First-principles data

[r²SCAN] NaCoNbS3 [P21/m]: magnitude of e²qQ/h at the Co site = 43.4 MHz, position of the highest-frequency peak in the cobalt NQR spectrum = 8.99 MHz, principal EFG component Vzz at the Nb site = -5.23 ×10²¹ V/m², asymmetry parameter η of the Nb EFG tensor = 0.49, magnitude of e²qQ/h at the Nb site = 40.5 MHz, position of the highest-frequency peak in the niobium NQR spectrum = 6.62 MHz
[HSE] Ni2TiTe3 [P21/m]: max abs(m) in Ni atomic spheres = 0.88 Bohr magnetons
[r²SCAN] BiScO3 [C2/c], at 600 K: ω at 50% κph accumulation (100 nm grains) = 62 cm-1, ω at 90% κph accumulation (100 nm grains) = 303 cm-1
[rev-vdW-DF2] MoF6 [P-31m]: cell volume per atom = 14.4 A^3/atom [measured: MoF6 (Pnma): volume 14.84 Å³/atom (diffraction)]
[r²SCAN+rVV10] C3H9Cl3GaOP [Cc]: band-gap shift per unit pressure = 49.1 meV/GPa, calculated dE_g/d ln V = -0.49 eV, calculated volume deformation potential of the minimum direct band gap = 0.12 eV, bulk modulus = 9.9 GPa
[r²SCAN] HfSc3Ta4Ga4 [I4mm], -4.5% uniaxial strain along [100], other dimensions held: frequency of the lowest Γ-point optical mode (negative values denote imaginary frequencies) = 46.28 cm-1
[r²SCAN] Mg2ZrRh3 [P4/mmm]: Zr 4d PDOS at EF (states/eV/Zr atom) = 0.30, Rh 4d PDOS at EF (states/eV/Rh atom) = 0.31
[r²SCAN+rVV10] Zr2PtS2Se4 [P3m1]: crystal density = 6.024 g/cm³, ⟨dNN⟩ = 2.580 Å, unit-cell parameter a = 3.712 Å, unit cell dimension c = 17.50 Å, average distance from the Pt site to its 6 nearest neighbors = 2.471 Å
[r²SCAN+rVV10] monolayer SnSe on Mg(10-10): Wad (unrelaxed) = 0.778 J m⁻², out-of-plane spacing between the 2D layer and the electrode = 2.425 Å, work function Φ of the contact = 3.710 eV, ΔE_vac on adding the sheet = 0.173 eV
[r²SCAN+rVV10] Rb2TcI6 [Fm-3m]: energy above hull (E_hull) = 0.0 meV atom⁻¹, atomisation energy per atom = 2.82 eV/atom, crystal density = 4.80 g/cm³, ΔEf with SOC = -0.920 eV/atom
[r²SCAN] NaSr2TcH6 [Fm-3m]: enthalpy of formation = -0.53 eV/atom
[r²SCAN] YSc2In3 [P4/mmm]: Y 4d electron count per atom (filled states) = 2.2, yttrium 4d band centre (filled states only, Fermi level at zero) = -2.02 eV, Sc 3d electron count per atom (filled states) = 1.9, scandium 3d band centre (filled states only, Fermi level at zero) = -1.72 eV, In 5s electron count per atom (filled states) = 1.2, indium 5s band centre (filled states only, Fermi level at zero) = -6.10 eV
[r²SCAN] Mg2CdSeS2 [Cmc21]: average total dielectric constant (electronic + ionic) = 7.3, average polar optical phonon (POP) energy = 40 meV, mean phonon energy = 26 meV
[r²SCAN] FeGaGe [Fddd]: modulus of elasticity in shear = 71.3 GPa, Young's modulus = 175 GPa, Poisson's ratio σ = 0.23, crystal density = 7.65 g/cm³, bulk modulus = 106 GPa, elastic anisotropy (universal index) = 0.18
[r²SCAN+rVV10 with HSE06 band edges] LaAlO3 (110) [Pm-3m]/ZrO2 (110) [Fm-3m] heterointerface: valence band discontinuity ΔEv (positive if higher in LaAlO3) = -0.76 eV, conduction band discontinuity ΔEc (positive if higher in LaAlO3) = -0.88 eV
[r²SCAN] LaIr3Sn2 [P6/mmm]: mean Bader charge on lanthanum atoms = 1.69 e, mean Bader charge on iridium atoms = -0.99 e, mean Bader charge on tin atoms = 0.64 e
[r²SCAN] Li2RuF6 [P42/mnm] (remark: without LO-TO splitting): highest Γ-point phonon frequency = 644 cm-1
[r²SCAN+rVV10] CsAg2VSeS3 [C2]: cell volume per atom = 27.2 A^3/atom
[LDA] Tl2AlH5 [P4/mmm]: frequency of the lowest Γ-point optical mode (negative values denote imaginary frequencies) = -150.2 cm-1
[r²SCAN] Lu2Ti2O7 [C2/m], at 600 K: cubic-to-harmonic force ratio in percent at classical thermal displacements = 21, 4ph percentage of the scattering rate of heat-carrying modes = 17, coherences' conductivity κC as a percentage of total lattice thermal conductivity = 18
[HSE] NiTaO4 [I41md], temperature: 300 (remark: without scattering by spins): phonon thermal conductivity in the direction of highest conductivity at 300 K from HSE06 Boltzmann transport calculations = 13.20 W/m-K, HSE06-BTE average κ_lat at 300 K with no isotope scattering = 10.75 W/m-K, lattice contribution to the a-axis thermal conductivity at 300 K (HSE06 + BTE) = 9.44 W/m-K, b-axis lattice thermal conductivity at 300 K (HSE06, phonon BTE) = 9.44 W/m-K, phonon thermal conductivity along c at 300 K from Boltzmann transport calculations with the HSE06 hybrid functional = 13.20 W/m-K
[GGA-PBEsol] lithium oxide (Li2O) [P42/mnm], started as P42/mnm: calculated energy band gap = 3.48 eV [measured: Li2O (Fm-3m): band gap 8.0 eV]
[r²SCAN] SrCoZnGa2 [P4/mmm]: μ_0M_s = 0.12 T, spin polarization ratio at the Fermi level = 79 %
[r²SCAN] Hf2TiZn [P4/mmm]: imaginary part of the interband dielectric function at 0.5 eV = 52, imaginary part of the interband dielectric function at 0.75 eV = 46, imaginary part of the interband dielectric function at 1 eV = 35, imaginary part of the interband dielectric function at 1.25 eV = 24, imaginary part of the interband dielectric function at 1.5 eV = 17, imaginary part of the interband dielectric function at 2 eV = 18
[HSEsol] tetragonal FeTe [P4/nmm]: enthalpy of formation = -0.25 eV/atom
[r²SCAN] bismuth titanate (Bi4Ti3O12) [Cc]: rms displacement of O along the a axis at 298 K = 0.103 Å, RMS atomic displacement (O, b axis, 298 K) = 0.098 Å, u_rms,∥c(O, 298 K) = 0.094 Å
[r²SCAN+rVV10] Y2SeS2 [Immm]: modulus of elasticity in shear = 28.1 GPa, Young's modulus = 72.2 GPa, Poisson's ratio σ = 0.29, crystal density = 3.91 g/cm³, bulk modulus = 53.1 GPa, elastic anisotropy (universal index) = 2.0
[r²SCAN] ZrZnAl [Imma]: C44 = 80.0 GPa, C55 = 79.9 GPa, C66 = 92.5 GPa
[r²SCAN+rVV10] InGaS3 [Cmc21]: cell volume per atom = 22.3 A^3/atom
[r²SCAN+rVV10] Ba4In2Te2S5 [P4/mbm]: modulus of elasticity in shear = 21.7 GPa, Young's modulus = 54.8 GPa, Poisson's ratio σ = 0.26, crystal density = 5.13 g/cm³, bulk modulus = 38.6 GPa, elastic anisotropy (universal index) = 0.11
[r²SCAN] Eu2H3Br [P-3m1]: root-mean-square displacement of Eu along one axis at 298 K = 0.099 Å, root-mean-square displacement of H along one axis at 298 K = 0.169 Å, root-mean-square displacement of Br along one axis at 298 K = 0.113 Å
[r²SCAN] carbon dioxide (CO2) [P42/mnm], at 2 GPa: effective mass of electrons = 0.70 m0